tetragonal Ni2Si2Th (I4/mmm); r2SCAN, for the best-conducting or the mean polarisation (remark: above a zero of ε1 at 1.60 eV that is too damped to count); energy of the lowest plasmon for the best-conducting or the mean polarisation: 16.43 eV
tetragonal Al2As2InP (I-4m2), -0.75% equibiaxial strain in (001); GGA-PBEsol; lattice constant a: 4.031 Å; lattice constant c: 17.34 Å; density: 4.122 g/cm³; mean distance to the nearest neighbour: 2.451 Å; shortest distance from Al to its first shell of neighbours: 2.405 Å; longest distance from Al to its first shell of neighbours: 2.448 Å
Bi(BF4)F2 (P1); r²SCAN; formation energy: -2.81 eV per atom
Si2AsH (Pnma); r2SCAN+D4; calculated band gap: 1.44 eV
Pd2CuIn (P-6m2); PET-OMAD-S (machine-learned potential) (remark: without LO-TO splitting); highest zone-center phonon frequency: 234 cm⁻¹
rhombohedral BiISr2 (R-3m); r²SCAN; density: 5.13 g/cm³
V2(PO4)N (Fdd2); r2SCAN+rVV10; largest altermagnetic splitting: 0.08 eV; mean altermagnetic splitting: 0.013 eV; lead of the best altermagnetic order over the best other: 23.4 meV per magnetic atom
rhombohedral AsSb (R3m); r2SCAN+rVV10; volume: 25.9 Å³ per atom [experiment: AsSb (R-3m): volume = 25.35 Å³/atom (diffraction)]
Ba(NH2)I (Pnma); r2SCAN+rVV10; density: 4.17 g/cm³; energy above competing phases: -4 meV/atom; cohesive energy: 3.70 eV/atom
LiAg2AuTe2 (I4122); r2SCAN+rVV10; calculated band gap: 0.49 eV
monoclinic InPt (C2/m); r²SCAN; density: 13.65 g/cm³; cohesive energy: 4.61 eV/atom; states at Fermi level: 0.33 per eV per atom
hexagonal Al2CuIr (P-6m2); GGA-PBEsol; density: 9.307 g/cm³; mean distance to the nearest neighbour: 2.572 Å; lattice constant a: 2.835 Å; lattice constant c: 7.940 Å; mean distance from the Ir site to its 12 nearest neighbours: 2.705 Å
rhombohedral AlCoO3 (R-3); r2SCAN, of the electrons alone, at long wavelengths; refractive index: 2.353; birefringence: 0.039
tetragonal Ge3Ta5 (I4/mcm); r2SCAN, from the Fermi surface; mean plasma frequency: 4.01 eV
CuAuI2 (P3121); r²SCAN; net magnetic moment: 0.00 μB per atom
tetragonal O6WY2 (P4_2/mnm); GGA-PBE; density: 6.13 g/cm³; cohesive energy: 6.93 eV/atom [experiment: O6WY2 (P21/m): density = 6630 kg/m³, or 6.63 g/cm³]